Calculated properties

When Mg3S2Se [Immm] is calculated with PET-OMAD-S (machine-learned potential), the lowest optical-branch frequency at the BZ center (negative for an imaginary mode) is 116.1 1/cm, the mean coefficient of linear thermal expansion at T = 300 K is 13.91 ×10⁻⁶ K⁻¹, the Grüneisen coefficient at a temperature of 300 K is 1.460, the isobaric heat capacity C<sub>p</sub> at T = 300 K is 140.40 J/(mol K) and the S(298.15 K) is 172.56 J/(mol K).

When LaSF [P4/nmm, tetragonal] is calculated with r2SCAN, the S(298.15 K) is 87.60 J/(mol K).

When non-crystalline germanium-antimony-selenium (20 at.% Ge, 22 at.% Sb and 58 at.% Se) is calculated with r2SCAN+rVV10 (remark: a learned potential made the glass), the vibrational entropy (300 K) is 5.14 k_B per atom and the zero point energy E<sub>ZP</sub> is 24.6 meV per atom.

We ran r2SCAN on HfCu<sub>2</sub>Si<sub>2</sub> [I4/mmm, tetragonal] and found that its distance to the convex hull is 21 meV per atom, its cohesive energy E<sub>c</sub> is 5.09 eV per atom, its DOS at the Fermi level is 0.21 per eV per atom, its unrenormalized Sommerfeld coefficient γ<sub>0</sub> is 2.45 mJ/(mol K²), its ρ is 8.57 g/cc and its energy of formation including the spin-orbit interaction is -0.393 eV per atom.

When LaCoGe<sub>3</sub> [I4mm, tetragonal] is calculated with PBEsol+DMFT, the Sommerfeld coefficient γ is 4.760 mJ/(mol K²). When it is measured, the Sommerfeld coefficient is 4.4 mJ/(mol K²).

We ran r2SCAN on ScZrZn<sub>17</sub> [R3m, rhombohedral] and found that its distance to the convex hull is 0.0 meV per atom, its cohesive energy E<sub>c</sub> is 2.03 eV per atom, its DOS at the Fermi level is 0.20 per eV per atom, its unrenormalized Sommerfeld coefficient γ<sub>0</sub> is 8.7 mJ/(mol K²) and its ρ is 7.38 g/cc.

When chalcopyrite AgAlS<sub>2</sub> (temperature: 300) is calculated with PET-MAD, anharmonic (SCPH), at 300 K, on a structure that the potential relaxed and DFT didn't, the V(300 K) from SCPH with an ML potential is 21.45 Å³/atom and the vibrational entropy at 300 K from SCPH with a machine-learning potential is 124.8 J/(mol K). Experiment gives AgAlS2 (I-42d) a volume of 20.80 Å³/atom (diffraction).

When Lu2Ge2O7 [P41212] is calculated with PET-MAD corrected by r2SCAN, by thermodynamic integration, the ΔH<sub>fus</sub> (DFT-corrected potential) is 156 kJ/mol, the volume change on melting (DFT-corrected potential) is 4.3 % and the melting point is 1894 K.